DFT results

r2SCAN+rVV10 gives Tl2HBr3 (No. 15) a cell volume per atom of 29.0 A^3/atom.
DD-RSH-CAM with spin-orbit coupling predicts that Zr3SnO8 (No. 2) has a theoretical DD-RSH-CAM minimum direct gap minus fundamental gap of 0.03 eV.
HSE06 gives a disordered solid solution of Bi1.917Ru0.083Te3 (No. 166) a theoretical band-gap energy of 0.63 eV.
r2SCAN+rVV10 predicts that amorphous Ti84Si9Nb7 oxide (remark: a learned potential made the glass) has an average Born effective charge of Nb of 6.32 e, an average Born effective charge of O of -2.58 e, an average Born effective charge of Si of 4.28 e and an average Born effective charge of Ti of 5.26 e.
r2SCAN + SOC predicts that SrLa2H8 (No. 71) has a magnitude of the valence-band spin splitting of 0.00 meV, a k-linear spin-splitting coefficient of the valence band of 0.00 eV Å, a spin splitting of the conduction band of 0.00 meV and a CB spin-splitting coefficient α of 0.00 eV Å.
r2SCAN predicts that Sr3ZrSi2O9 (P21/c) has an E_f of -3.38 eV per atom.
r2SCAN predicts that La3Ir2Cu2Si4 (No. 71) has a cell volume per atom of 19.4 A^3/atom.
r2SCAN+U+rVV10 shifted to the HSE06 gap gives CrHBr4 (No. 15) a direct absorption onset at α = 1 μm⁻¹ of 3.04 eV, a theoretical absorption onset relative to the band gap of 0.09 eV, a direct absorption onset at α = 10 μm⁻¹ of 3.42 eV, a 589 nm absorption coefficient due to k-conserving transitions of 0.00 per μm and an ideal solar conversion efficiency of a 0.5 micron thick PV cell without phonon-assisted absorption of 4.1 %.
r2SCAN predicts that Sr2IrInN (No. 123) has a Vzz at the Sr nucleus of -6.37 ×10²¹ V/m², an asymmetry parameter η of the Sr EFG tensor of 0.60, a magnitude of e²qQ/h at the Sr site of 47.0 MHz, a highest nuclear quadrupole resonance frequency of strontium of 7.60 MHz, a Vzz at the In nucleus of -3.74 ×10²¹ V/m² and an asymmetry parameter η of the In EFG tensor of 0.00.
r2SCAN gives GaSi3C3N (No. 6) a 44 component of the elastic stiffness tensor in Voigt notation of 180 GPa, a 55 component of the elastic stiffness tensor in Voigt notation of 146 GPa, a 66 component of the elastic stiffness tensor in Voigt notation of 146 GPa, a 15 component of the elastic stiffness tensor in Voigt notation of 2.1 GPa, a 25 component of the elastic stiffness tensor in Voigt notation of -2.0 GPa and a 35 component of the elastic stiffness tensor in Voigt notation of 4.0 GPa.
PBEsol predicts that silver (+0.75% equibiaxial strain in (111)) has a theoretical band-gap energy of 0.00 eV. Experimentally, unstrained Ag (Fm-3m) has a band gap of 0 eV (a metal, no gap).
r2SCAN+rVV10 gives Ag4CuCl5 (R3m) a closest Cu–Cl contact distance of 2.25 angstrom and a closest Ag–Cl contact distance of 2.47 angstrom.
r2SCAN+rVV10 predicts that two-layer CaHBr has an interlayer separation energy of 0.270 J/m^2, a shear stiffness per unit area of 31.4 GPa/nm and an interlayer distance between facing atomic planes of 2.73 angstrom.
PBEsol predicts that Cd2HgZn2S5 (No. 160) has a harmonic mean of the directional hole effective masses of 0.325 m₀, a VRH shear modulus G of 21.24 GPa, a Young's modulus E in the Hill approximation of 57.51 GPa, a second-order elastic constant C11 of 91.10 GPa and a second-order elastic constant C12 of 51.10 GPa.
the Boltzmann equation for a metal (on r2SCAN's electron-phonon coupling, with PBEsol's spin-orbit correction) predicts that TiTaC2 (No. 123) has a conduction-electron mean free path at 300 K calculated with r2SCAN plus any correction for spin-orbit interaction of 6.4 nm, a phonon contribution to the electrical resistivity at 300 K of 15.41 micro-ohm cm, an electrical resistivity of a square nanowire 8 nm wide at 300 K (r2SCAN, with any SOC correction) of 19.6 micro-ohm cm, a τ_Drude (300 K, r2SCAN, SOC-corrected where applicable) of 7.9 fs, a ρ_max/ρ_min over directions (r2SCAN, SOC-corrected where applicable) of 1.08 and a phonon-limited resistivity at 300 K along the most conductive direction (r2SCAN, with any spin-orbit correction) of 14.61 micro-ohm cm.
r2SCAN predicts that Th2In (No. 140) has a Th 6d partial density of states at the Fermi level per eV per Th atom of 0.70, a Th 5f partial density of states at the Fermi level per eV per Th atom of 0.18, an In 5s partial density of states at the Fermi level per eV per In atom of 0.048 and an In 5p partial density of states at the Fermi level per eV per In atom of 0.42.
DD-RSH-CAM gives sulfur on the zinc site in defect chalcopyrite zinc thiogallate (No. 82) a (4+/3+) defect level above the top of the valence band of 0.07 eV, a (4+/3+) defect level below the bottom of the conduction band of 4.08 eV, a (1+/0) defect level above the top of the valence band of 1.06 eV, a (1+/0) defect level below the bottom of the conduction band of 3.10 eV, a (0/2−) defect level above the top of the valence band of 2.58 eV and a (0/2−) defect level below the bottom of the conduction band of 1.57 eV.
r2SCAN gives Sr2Cu3O4Cl2 (No. 139) a TCW of -159 K.
PBEsol+DMFT predicts that triiron silicide (No. 225) (under uniaxial strain of +1.2% in the [001] direction) has a largest paramagnetic-state d-shell local moment at long times of 2.295 Bohr magnetons and a highest instantaneous on-site magnetic moment of the d electrons of 2.574 Bohr magnetons.
r2SCAN+U predicts that CdV2(P2O7)2 (No. 2) has a fully spin-polarised energy range at the top of the valence band of 1.98 eV and an opposite-spin CBM relative to the overall CBM of 1.06 eV.
PBEsol gives BaCaIr2Ge6 (No. 38) (under 12 GPa) a DOS within ~0.2 eV of EF of 0.341 states/eV per atom.
r2SCAN gives TaFeCo (No. 74) a G of 90 GPa.
r2SCAN+rVV10 predicts that SnAs4Se7 (No. 164) has a theoretical band-gap energy of 0.36 eV.
r2SCAN gives Y2Ir3PtGe4 (No. 115) a cell volume per atom of 17.8 A^3/atom.
r2SCAN predicts that Mg on Si's site next to interstitial H in α-quartz SiO2 (P3221) (remark: the host may rearrange around Mg_Si–H_i(+2); the host may rearrange around Mg_Si–H_i(+1)) has a (2+/1+) defect level above the top of the valence band of -0.32 eV.
r2SCAN predicts that alpha-Li2MnSnS4 has a Psp of 57.3 μC/cm², an upper bound on the polarization switching barrier of 82.2 meV atom⁻¹, an upper limit on the depth of the polar energy well of 82.2 meV atom⁻¹, an intrinsic coercive field Ec (upper bound) of 27.1 MV/cm and a total-energy difference E(nonpolar reference) − E(polar) of 82.2 meV atom⁻¹.
PBEsol gives CrFe5Ni (No. 160) a lattice parameter along the a axis of 2.438 angstrom, a lattice parameter c of 42.22 angstrom, a crystal density of 8.936 g/cm^3 and an average distance from each atom to its closest neighbor of 2.425 angstrom.
r2SCAN+rVV10 predicts that Au3Sb2F18 (No. 14) has an average QTAIM charge of Au of 1.51 e, an average QTAIM charge of Sb of 3.40 e and an average QTAIM charge of F of -0.63 e.
r2SCAN with HSE06 band edges gives bismuth-site nitrogen in Ti2Ni2AlBi (No. 122) an E_ZPL (hole capture, initial charge -1) of 0.41 eV, a reorganization energy for hole capture by the q = -1 defect of 0.08 eV, a luminescence band maximum for radiative capture of a hole by the defect with charge -1 of 0.34 eV and a PL FWHM (300 K, hole capture, initial charge -1) of 0.15 eV.
r2SCAN+U predicts that AgCuZnF6 (No. 15) has a closest Cu–F contact distance of 1.91 angstrom, a closest Zn–F contact distance of 2.00 angstrom and a closest Ag–F contact distance of 2.08 angstrom.
r2SCAN-L predicts that Mg2PtAl (No. 194) has an E_f of -0.70 eV per atom.
r2SCAN+U predicts that Sr2NiRhO5 (No. 9) has a Vzz at the Ni nucleus of -6.06 ×10²¹ V/m², an asymmetry parameter η of the Ni EFG tensor of 0.87, a magnitude of e²qQ/h at the Ni site of 23.7 MHz, a highest nuclear quadrupole resonance frequency of nickel of 13.3 MHz, a Vzz at the Rh nucleus of 8.54 ×10²¹ V/m² and an asymmetry parameter η of the Rh EFG tensor of 0.52.